DFT results

tetragonal YScSbF in I4/mmm, tetragonal
functional: r2SCAN+rVV10
crystallographic density Dx: 5.62 g/cm³
energy of cohesion: 5.15 eV atom⁻¹
DOS at the Fermi level: 0.276 per eV per atom

RbCd4As3 in R-3m
functional: r2SCAN+rVV10
volume: 26.7 Å^3/atom
observed: volume 26.70 Å³/atom (200 K, diffraction)

monoclinic RbKPb2S3 in Cc, monoclinic
functional: HSE06
calculated Eg^dir: 2.49 eV

CeRe4B4 in P42/n
functional: PBE
crystallographic density Dx: 13.08 g/cm³
ΔE vs. competing phases: 64 meV per atom
energy of cohesion: 7.09 eV atom⁻¹
DOS at the Fermi level: 1.10 per eV per atom